DFT results

Formula  Space group  System  Method  Remark  Result  expt.
TaRuCo  P63/mmc  -  LDA  -  volume per atom 13.1 Å³ per atom  -
Ba3Mo2O9  R-3c, #167  -  r²SCAN  -  hull distance 8 meV per atom; cohesive energy per atom 5.86 eV atom⁻¹; ρ 6.02 g/cm³  -
Ag2LaPtGa  I4mm, #107  -  PET-MAD-S 1.6 (machine-learned potential)  -  isotropic shear modulus μ (Hill approximation) 28.84 GPa; Young's modulus E in the Hill approximation 78.50 GPa; C11 122.4 GPa; C12 85.42 GPa; C13 75.57 GPa; C33 129.2 GPa  -
HfFeIrAl  F-43m  -  r²SCAN  -  hull distance 50 meV per atom; cohesive energy per atom 6.15 eV atom⁻¹; ρ 12.98 g/cm³; SOC-corrected formation energy -0.715 eV atom⁻¹  -
W2Mo2CrC5  Amm2, #38  -  PBEsol  -  mean density of states in a window of roughly ±0.2 eV centred on E_F 0.209 states/eV per atom  -
TaPd4Pt  C2/m, #12  -  r²SCAN  -  volume per atom 15.2 Å³ per atom  -
PtSn4 in contact with CdZnTe2(001)  -  -  r²SCAN  -  energy per unit interface area 0.46 J/m^2  -
MgTi3O  Cmcm  -  r²SCAN  -  G 64 GPa; tensile modulus 162 GPa  -
pentafluorophenylsilver  Cmcm, #63  O_F center, 8g site at (0.24, 0.4, 0.25)  r2SCAN+rVV10 with HSE06 band edges  -  (0/−) charge transition level above the VBM 1.89 eV; (0/−) charge transition level below the CBM 2.11 eV  -
Cs2Fe(CO3)2  C2/m, #12  -  HSE06  -  maximum absolute site-projected moment within Fe spheres 3.50 μ_B  -
TbFe2Si2  I4/mmm, #139  -  r²SCAN  -  N(E_F) 0.27 per eV per atom  -
Y5MnGa3  P63/mcm  -  r²SCAN  -  G 35 GPa; tensile modulus 87 GPa  -
La12Ni6Ge  Im-3, #204  -  r²SCAN  -  ε″ (interband, 3 eV) 13; ε″ (interband, 5 eV) 5.6  -
ordered Mg0.125Cd0.875O  P3m1, #156  V_O center, 1b site (1/3, 2/3, 0.89), under the growth conditions most favorable for the defect  r2SCAN with HSE06 band edges  further charges may be stable; Its formation energy is below zero at every Fermi level, so either the crystal takes up this defect in bulk, or a competing phase that would limit it isn't listed  formation energy with the Fermi level at midgap -0.76 eV  -
NiAs-type niobium monosulfide  P6_3/mmc, #194  +1.5% uniaxial deformation along [1-100]  r²SCAN  -  ⟨ε_⊥⟩ -0.471 %  -
SrIrZn2  R3m, #160  biaxially strained by -1.5% in the (0001) plane  PBEsol  -  min. optical phonon freq. at Γ (imag. as negative) 70.25 cm⁻¹  -
ZnGaON  Pca2_1, #29  -  r²SCAN  signs depend on the cell's orientation  second-harmonic generation coefficient d33 -3.73 pm/V; second-harmonic generation coefficient d31 1.03 pm/V; second-harmonic generation coefficient d32 0.70 pm/V  -
Hg3In3As2PSe3  Cm  -  HSE06  -  hole conductivity effective mass (directional harmonic mean) 0.120 m0; alloy formation enthalpy from the R3m parent compounds HgInAsSe and HgInPSe -0.284 meV per atom  -
ScTiZn6  P-6m2, #187  -  r²SCAN  -  plasma energy 3.80 eV; square root of the mean-square Fermi velocity 4.78 ×10⁵ m/s; bulk resistivity × electron mean free path 17.9 ×10⁻¹⁶ Ω m²; ω_p,min 3.69 eV; maximum plasma frequency 3.85 eV; ρ × λ (best axis) 16.0 ×10⁻¹⁶ Ω m²  -
X2-Y2SiO5  C2/c  -  r²SCAN  -  G 62.7 GPa; tensile modulus 155 GPa; Poisson's ratio (μ) 0.24; ρ 4.43 g/cm³; K 96.1 GPa; universal anisotropy index A^U 0.59  shear modulus = 47 GPa (X2, ceramic), Young's modulus = 123 GPa (X2, ceramic), Poisson's ratio = 0.31 (polycrystal, impulse excitation), density = 4.54 g/cm³, bulk modulus = 108 GPa (X2, ceramic)
Y2MgAg2  P4/mbm  -  r²SCAN  -  bulk modulus K 64 GPa  -
Y7ScO12  C2/c, #15  300 K  r²SCAN  -  third-order anharmonic force in classically sampled thermal configurations as a percent of the harmonic force 14; four-phonon share of heat-carrying phonon scattering in per cent 2; percentage contribution of tunneling to thermal conductivity 7  -
Co5Ir3  Cmmm  -  r²SCAN  -  plasma energy 5.67 eV; square root of the mean-square Fermi velocity 4.40 ×10⁵ m/s; bulk resistivity × electron mean free path 7.66 ×10⁻¹⁶ Ω m²; ω_p,min 5.31 eV; maximum plasma frequency 6.27 eV; ρ × λ (best axis) 6.50 ×10⁻¹⁶ Ω m²  -
IGZO  P2/m, #10  H_i-Al_Zn complex, alloy in an ordered configuration  HSE06  -  pairing energy (p-type limit, E_F = E_v, energy cost of separating the pair) -0.48 eV; pairing energy (E_F = E_v + E_g/2, energy cost of separating the pair) -0.48 eV; pairing energy (n-type limit, E_F = E_c, energy cost of separating the pair) -0.48 eV; pairing energy (neutral pair from neutral constituents, energy cost of separating the pair) -0.48 eV  -
LaScMg2  P4/mmm, #123  -  r²SCAN  -  volume per atom 27.3 Å³ per atom  -
CsTa(PO4)2  C2/m, #12  -  r²SCAN  -  average partial charge on cesium by Bader partitioning 0.93 e; average partial charge on tantalum by Bader partitioning 3.17 e; average partial charge on phosphorus by Bader partitioning 3.89 e; average partial charge on oxygen by Bader partitioning -1.49 e  -
ZrCrP  Pnma, #62  -  r²SCAN  -  total magnetic moment per atom 0.00 μ_B/atom  -
ZrNb2Sb  Cmcm, #63  -  r²SCAN  -  theoretical E_g 0.00 eV  -
AmCmV2O8  I-4m2, #119  -  r²SCAN  -  electron DOS mass m_de 23 m0; effective conduction band density of states (300 K) 2.7e+21 per cm³; energy offset of the next same-spin conduction band 0.00 eV; hole DOS effective mass 28 m0; effective density of states for holes at T = 300 K 3.7e+21 per cm³; valence-band separation E_v1 − E_v2 within the VBM spin channel 0.00 eV  -
ScIrAl5(112) slab  P4/mmm, #123  -  r²SCAN  -  vacuum work function 4.56 eV  -
Re4Fe2PdNi3  P4mm, #99  -  PBEsol+DMFT  -  largest local d moment surviving at long times in the paramagnet 1.646 μ_B; highest instantaneous on-site magnetic moment of the d electrons 2.208 μ_B  -
MgScCl4  P2/m, #10  -  r2SCAN+rVV10  -  ρ 2.58 g/cm³; signed distance to the hull of all other phases (positive above) 37 meV per atom; cohesive energy per atom 4.08 eV atom⁻¹  -